We ran HSE on triclinic C7H12ClNO6 [P-1] and found that its theoretical least direct gap is 4.02 eV and its theoretical band gap with spin-orbit coupling is 4.02 eV.
We ran r²SCAN on Al2Ge2O7 [P-1] and found that its volume is 9.1 Å³/atom. When Al2Ge2O7 (C2/c) is measured, the volume is 11.39 Å³/atom (diffraction).
When Mn3Sn2Se2 [R-3m] (spins alternating (0001) planes) is calculated with GGA-PBEsol, the volume is 16.9 Å³/atom.
When orthorhombic Ga5Rh6 [Immm] is calculated with r²SCAN, the unscreened plasma energy of free electrons is 5.62 eV, the least unscreened plasma energy over polarisations is 5.54 eV, the lowest plasmon is 19.82 eV, the plasmonic quality −ε1/ε2 at 633 nm is 0.02, the sunlight absorbed by an opaque piece is 43 % and the daylight through a 10 nm film is 30 %.
When tetragonal Sn2Pt2Ba [P4/nmm] is calculated with r²SCAN, the energy of formation is -0.86 eV/atom.
When the point defect P_O (4-fold site) in rhombohedral PuSrO4 [R-3m] (1 of 16 replaced) is calculated with r2SCAN+SOC (remark: doubtful), the density of states within about 0.4 eV of the Fermi level is 0.379 states/eV per atom.
When orthorhombic AlZr2Sc3 [Cmmm] is calculated with r²SCAN, the width of hyperbolic range is 0.00 eV and the mean interband ε2 from 800 to 2500 nm is 45.
We ran r2SCAN+U on trigonal K3VP2O8 [P-3m1] and found that its electron mass (in the ab plane) is 3.3 m_e.